Simulation summary

We ran r²SCAN on Cs$_8$Ta$_6$O$_{19}$ [I4/m] and found that its bulk modulus is 27 GPa. We ran r2SCAN+rVV10 on Zn2GeTe4 [I-42m] and found that its bulk modulus is 35 GPa. When Ni$_6$ZnSn [P$\bar{6}$m2] is calculated with r²SCAN, the bulk modulus is 184 GPa. We ran r2SCAN+rVV10 on Ga$_2$Nb$_3$S$_6$ [R32] and found that its bulk modulus is 38 GPa. We ran r²SCAN on CaRuPF [P4/nmm] and found that its bulk modulus is 99 GPa. We ran r2SCAN+rVV10 on Co$_3$RhTe$_8$ [C2/m] and found that its bulk modulus is 55 GPa. When DyNiP [P6$_3$/mmc] is calculated with r²SCAN, the bulk modulus is 135 GPa. We ran r²SCAN on HfVW [Imma] and found that its bulk modulus is 195 GPa. When Sc$_7$Ta$_2$N$_7$ [P4/nmm] is calculated with r²SCAN, the bulk modulus is 205 GPa. When Ti$_2$RuNi$_2$Ga$_5$ [P4/mmm] is calculated with GGA-PBEsol, the bulk modulus is 152 GPa. When TaGe$_2$ [I4/mmm] is calculated with PET-OMat-S (machine-learned potential), the bulk modulus is 139 GPa. We ran GGA-PBEsol on HfAu$_6$Ga [P4/mmm] and found that its bulk modulus is 150 GPa. We ran GGA-PBEsol on Sc$_3$Cu$_4$ [I4/mmm] and found that its bulk modulus is 92 GPa. We ran r²SCAN on Ca$_2$GeN [Cmcm] and found that its bulk modulus is 60 GPa. When CuCrO2 (R-3m) is measured, the bulk modulus is 156.7 GPa (powder, high-pressure X-ray diffraction). When mcconnellite (CuCrO$_2$) is calculated with vdW-DF3-opt2, Reuss's bound, as under hydrostatic pressure, the bulk modulus is 133 GPa. When AgGa$_4$Al$_7$ [P$\bar{3}$m1] is calculated with r²SCAN, the bulk modulus is 82 GPa. We ran r²SCAN on MnAl$_5$ [C2/m] and found that its bulk modulus is 89 GPa. We ran r²SCAN on Sc$_3$SbP [Pmmn] and found that its bulk modulus is 84 GPa. When Ru₂BaKO₆ [Pmmm, no. 47] is calculated with GGA-PBEsol, the bulk modulus is 180 GPa. We ran r²SCAN on Ba$_6$RhPt$_2$ [Pnnm] and found that its bulk modulus is 20 GPa. We ran PET-OMat-S (machine-learned potential) on NbW$_4$V$_5$ [P4/mmm] (on the lattice of NbW4Mo5) and found that its bulk modulus is 170 GPa. We ran HISS on CoPdNi$_2$ [P4/mmm] (remark: doubtful: it relaxed to a cell whose proportions differ from the given one's by over 8%) and found that its bulk modulus is 130 GPa. We ran r²SCAN on LiBaSr2Sc2GaAs2O5 [Imma] and found that its bulk modulus is 83 GPa. When Hf4CoNiP2 [Pm] is calculated with r²SCAN, the bulk modulus is 170 GPa. When MgCr$_2$Se$_4$ [Fd$\bar{3}$m] is calculated with r²SCAN, the bulk modulus is 72 GPa. We ran r²SCAN on ScPo [P6$_3$/mmc] and found that its bulk modulus is 56 GPa. When ZrB [R-3m] is calculated with r²SCAN, the bulk modulus is 157 GPa. We ran r²SCAN on AgIrF$_6$ [R$\bar{3}$] and found that its bulk modulus is 20 GPa. We ran r²SCAN on ScMgCo [Cmcm] and found that its bulk modulus is 61 GPa. When Sc$_3$Ni$_4$B$_4$C$_3$ [I4/mmm] is calculated with r²SCAN, the bulk modulus is 197 GPa. When Tm(SeO$_3$)Cl [Pnma] is calculated with r²SCAN, the bulk modulus is 48 GPa. When SrLa$_3$Cu$_4$O$_{10}$ [Pm] is calculated with r²SCAN, the bulk modulus is 134 GPa.